First-principles data

In the lab, BaFeO3 (cubic perovskite, Pm-3m) shows a saturation moment per atom of 0.7 μB (powder, in a saturating field, magnetisation). According to r2SCAN+U, rhombohedral BaFeO₃ (R3m, #160) has a max. atomic moment of 3.77 Bohr magnetons, a magnetisation μ0M of 0.00 T and a magnetic energy difference ΔE = E_other − EFM (lowest-energy other order) of -63 meV per magnetic atom.

At the r²SCAN level, orthorhombic GeSi₂Sn (Fmm2, #42) (ε = -1.5% along [010], all other strain components zero) shows an elastic strain energy of 2.004 meV/atom and a uniaxial stress (tension positive) of -1.577 GPa.

According to GGA-PBEsol, trigonal Ga₃Pt₂ (P3̄m1, #164) has an electronic DOS in a window of about ±0.2 eV centered on the Fermi energy of 0.228 states/eV per atom, an unscreened plasma energy averaged over polarisation directions of 5.160 eV, an ab-plane unscreened plasma frequency of 5.637 eV, a Drude plasma energy ħω_p along the c axis of 4.039 eV, a bulk resistivity × MFP, directional mean of 16.80 10⁻¹⁶ Ω m² and an in-plane ρ0 × λ (⊥ c) of 14.45 10⁻¹⁶ Ω m².

At the r²SCAN level, trigonal BaCdHSb (P3m1, #156) shows a signed distance to the hull of all other phases (positive above) of -81 meV/atom.